Calculated properties

Compound & Space group & Case & Theory & Remark & Result & observed \\
\hline
Pd3Ni2O8 & No. 12 & - & r²SCAN+U & - & linear pressure coefficient of E_g 12.8 meV/GPa; calculated band gap volume deformation potential -1.74 eV; calculated logarithmic volume derivative of the minimum direct bandgap -1.54 eV; volume dependence of the magnetic moment, ∂ln m/∂ln V 0.03; bulk modulus 136 GPa & - \\
P4/nmm ThOS(001) on Pm-3m BaSnO3(100), fit 3 & - & - & r²SCAN+rVV10 & - & W_sep 1.20 J m⁻²; shortest interfacial contact distance 2.04 angstrom; interfacial dipole energy 1.08 eV & - \\
Ho2O2(SO4) & C2/c & - & r2SCAN & - & volume 12 Å^3/atom & - \\
Sb2TeS2 & C2/m & - & r²SCAN+rVV10 & - & convex hull distance ΔE_hull 115 meV per atom; cohesive energy 2.99 eV/atom; mass density 4.79 g/cm3; formation energy per atom including spin-orbit coupling -0.130 eV/atom & - \\
Ag2BeSiS4 & No. 82 & - & PBEsol & - & lowest optical phonon frequency at Γ (imaginary shown as negative) 37.33 1/cm; average ε_∞ 6.831; average lattice thermal conductivity at 300 K 1.541 W/m·K; in-plane (⊥ c) lattice thermal conductivity at 300 K 1.663 W/m·K; lattice thermal conductivity κ_L along c at 300 K 1.297 W/m·K; lattice thermal conductivity (κ_xx + κ_yy + κ_zz)/3 at 300 K with one isotope per element 1.548 W/m·K & - \\
BaAg2PbF8 & I-4 & - & HSE06 & - & calculated energy gap 2.0 eV & - \\
Al2V5H2 & No. 12 & - & r2SCAN & - & shortest V–H distance 1.73 angstrom; nearest-neighbour V–V distance 2.52 angstrom; shortest V–Al distance 2.72 angstrom & - \\
ZrInBi & I4/mmm & - & r²SCAN+rVV10 & - & average Zr Bader charge 0.89 e; average In Bader charge -0.16 e; average Bi Bader charge -0.73 e & - \\
Ti5Si & No. 155 & - & r2SCAN & - & absorptive part of the interband relative permittivity at 3 eV 16; absorptive part of the interband relative permittivity at 5 eV 9.5 & - \\
Ni11Ge2Se4 & No. 99 & - & r²SCAN+rVV10 & - & average Ni Bader charge 0.09 e; average Ge Bader charge 0.22 e; average Se Bader charge -0.37 e & - \\
double perovskite IrNd2NaO6 & - & - & r2SCAN & 4f levels left out & convex hull distance ΔE_hull 0.0 meV per atom; mass density 7.69 g/cm3; total magnetic moment μ_tot excluding 4f electrons 0.00 μB per formula unit & - \\
perovskite YTiO3 & Pnma & - & HSE06 & - & calculated energy gap 2.1 eV & band gap 0.6 eV (single crystal, 4 K, absorption onset) \\
Al4SbAs3 & P-43m & - & r²SCAN+rVV10 & - & V_zz(Al) -0.21 ×10²¹ V/m²; electric field gradient asymmetry η at the aluminum nucleus 0.00; Al quadrupolar coupling constant C_Q (absolute value) 0.742 MHz; highest Al NQR frequency 0.223 MHz; V_zz(Sb) 0.00 ×10²¹ V/m²; V_zz(As) 3.13 ×10²¹ V/m² & - \\
Bi2LiRbSe4 & No. 63 & - & r²SCAN+rVV10 & - & Li quadrupolar coupling constant C_Q (absolute value) 0.080 MHz; highest Li NQR frequency 0.044 MHz; V_zz(Bi) 2.30 ×10²¹ V/m²; electric field gradient asymmetry η at the bismuth nucleus 0.25; Bi quadrupolar coupling constant C_Q (absolute value) 23.5 MHz; highest Bi NQR frequency 3.89 MHz & - \\
Cr2NiRh & P4/mmm & - & r2SCAN & - & reflectivity (450 nm) 64 %; reflectivity (550 nm) 62 %; reflectivity (633 nm) 52 %; reflectivity (650 nm) 51 % & - \\
BaLi2P2 & No. 139 & - & PBEsol & - & lowest optical phonon frequency at Γ (imaginary shown as negative) 102.3 1/cm & - \\
In2Ag2Te3S & No. 5 & - & r2SCAN & - & hole effective mass (harmonic mean over directions) 0.185 mₑ; excess enthalpy over a mechanical mixture of I-42d AgInTe2 and I-42d AgInS2 15.78 meV per atom & - \\
Re3Y2Si5 & No. 128 & - & r2SCAN & - & density of states at the Fermi energy including spin-orbit interaction 0.35 per eV per atom & - \\
Ni6CaSi4 & No. 187 & - & r2SCAN & - & resistivity–mean free path product along the worst axis 19.9 ×10⁻¹⁶ Ω m² & - \\
AlZnTi4N2 & No. 187 & - & r2SCAN & - & volume 13 Å^3/atom & - \\
Al4NiPtRh2 & No. 166 & - & PBEsol & - & near-Fermi-level density of states (DOS, window half-width ≈ 0.4 eV) 0.500 states/eV per atom & - \\
Ti5Zn2Ga5 & C2/m & - & r2SCAN & - & N(E_F) 0.46 per eV per atom & - \\
HoLiGe & No. 189 & - & r2SCAN & may be too low, without LO-TO splitting & maximum phonon frequency 415 1/cm & - \\
CuK4Si2O7 & No. 2 & - & r²SCAN shifted to the HSE06 gap & - & long-wavelength index of refraction 1.55; electronic part of the relative permittivity (ε_el) 2.41; optical constant n at 589 nm 1.57; birefringence in the long-wavelength limit 0.091; birefringence at a wavelength of 589 nm 0.105; constringence 45 & - \\
TiTaN3 & Cmcm & (010) surface & PBEsol & - & surface energy 1.5 J m⁻² & - \\
MnV12Si3 & No. 47 & - & r2SCAN & - & resistivity–mean free path product along the worst axis 19.2 ×10⁻¹⁶ Ω m²; transport spin polarisation -34 % & - \\
MoBiO4 & No. 30 & - & r²SCAN+U & - & maximum integrated spin magnetization within an atomic sphere 0.47 μB; E(best non-AM order) − E(best AM order) -4.6 meV per magnetic atom & - \\
MoBa2N3 & No. 2 & - & r²SCAN shifted to the HSE06 gap & - & refractive index at 589 nm in a direction 28° from the a axis 2.70; RI at 589 nm (vibration direction 44° from b) 2.87; index of refraction at 589 nm for light polarized 46° from the c-axis 3.11 & - \\
RhNiLa2 & No. 38 & - & r2SCAN & - & N(E_F) 0.58 per eV per atom & - \\
NiLa2Si2 & No. 12 & - & r2SCAN & - & second-order elastic constant C46 -5.8 GPa & - \\
Hg2SrBr6 & No. 12 & - & r²SCAN+SOC & - & valence-band spin splitting 0.00 meV; spin-splitting coefficient α_VB 0.00 eV Å; spin splitting Δ_CB 0.00 meV; spin-splitting coefficient α_CB 0.00 eV Å & - \\
trigonal Se & - & -0.75% biaxial strain in the (10-10) plane & r²SCAN+D3(BJ) & - & lowest optical phonon frequency at Γ (imaginary shown as negative) 107.1 1/cm & - \\